First-principles data

* Al2AsSb (P-4m2), +0.75% biaxial strain in the (001) plane: DFT (PBEsol) electron band mass 0.12 m_e
* HfZr2SnS8 (No. 82), at a pressure of 4 GPa: DFT (PBE) electron band mass 0.51 m_e
* GeZr2TiO8 (P-4m2), on the lattice of HfZr2TiO8: r2SCAN meta-GGA electron band mass 0.38 m_e
* SbCuS2 (P3m1): r2SCAN meta-GGA electron band mass 0.19 m_e
* AlB2N2P (I-4m2): DFT-LDA electron band mass 0.33 m_e
* berndtite (SnS2) (No. 164): PBE+D3 electron band mass 0.43 m_e
* ordered Mg0.5Zn0.5O (No. 115), ε_biax = +0.8% in the (100) plane: r2SCAN meta-GGA electron band mass 0.29 m_e
* In2S3 (R-3c): DFT-LDA electron band mass 0.08 m_e
* InOI (Pca21): r2SCAN meta-GGA electron band mass 0.30 m_e
* MgSn5O6 (No. 8): DFT (PBE) electron band mass 0.32 m_e
* orthorhombic perovskite SrSnO3 (No. 62), -1% strain applied along the [010] axis: revPBE+D3(BJ) electron band mass 0.40 m_e
* rock-salt CaS (Fm-3m): revPBE electron band mass 0.42 m_e
* zinc-blende AlP, ε_biax = -1.5% in the (001) plane: DFT (PBEsol) electron band mass 0.32 m_e
* ZnTe, at a pressure of 2 GPa: GLLB-SC electron band mass 0.11 m_e [lab value: ZnTe (F-43m) at ambient pressure: electron mass = 0.13 m_e]
* rhombohedral KNbO3, ε_biax = -1.5% in the (0001) plane: RPBE electron band mass 1.12 m_e
* O3-type NaCrS2 (No. 166): r2SCAN meta-GGA electron band mass 0.76 m_e
* cubic BAs (No. 216), ε_biax = -2.4% in the (111) plane: r2SCAN meta-GGA electron band mass 0.30 m_e
* ZnBeSe2 (Cm): r2SCAN meta-GGA electron band mass 0.20 m_e
* NaNCO (No. 160), ε_biax = -1% in the (0001) plane: r2SCAN meta-GGA electron band mass 0.63 m_e
* wurtzite BN, at a pressure of 5 GPa: WC electron band mass 0.41 m_e
* LiScS2 (No. 166), at a pressure of 4 GPa: DFT (PBEsol) electron band mass 0.47 m_e
* rock-salt LiCl (No. 225): DFT-LDA electron band mass 0.46 m_e
* LiO3Br (No. 160): DFT (PBE) electron band mass 0.84 m_e
* Tl2NiMnO6 (No. 146): r2SCAN+U electron band mass 0.31 m_e
* zinc-blende BP (F-43m), +3.38% shear strain between [110] and [001]: DFT (PBEsol) electron band mass 0.32 m_e [lab value: unstrained BP (zincblende, F-43m): electron mass = 0.67 m_e (300 K)]
* 2H-AgGaO2: DFT (PBEsol) electron band mass 0.33 m_e
* antifluorite Li2S (Fm-3m): DFT (PBE) electron band mass 0.40 m_e
* BaCu2Se2 (No. 139), ε_biax = -0.5% in the (001) plane: DFT (PBE) electron band mass 0.21 m_e
* In2ScN3 (No. 164): r2SCAN meta-GGA electron band mass 0.17 m_e
* HgBr (No. 164): r2SCAN+rVV10 electron band mass 0.23 m_e
* AlN, -2.25% (0001) biaxial strain, out-of-plane dimension fixed: r2SCAN meta-GGA electron band mass 0.31 m_e
* NaN3 (R-3m): WC electron band mass 1.50 m_e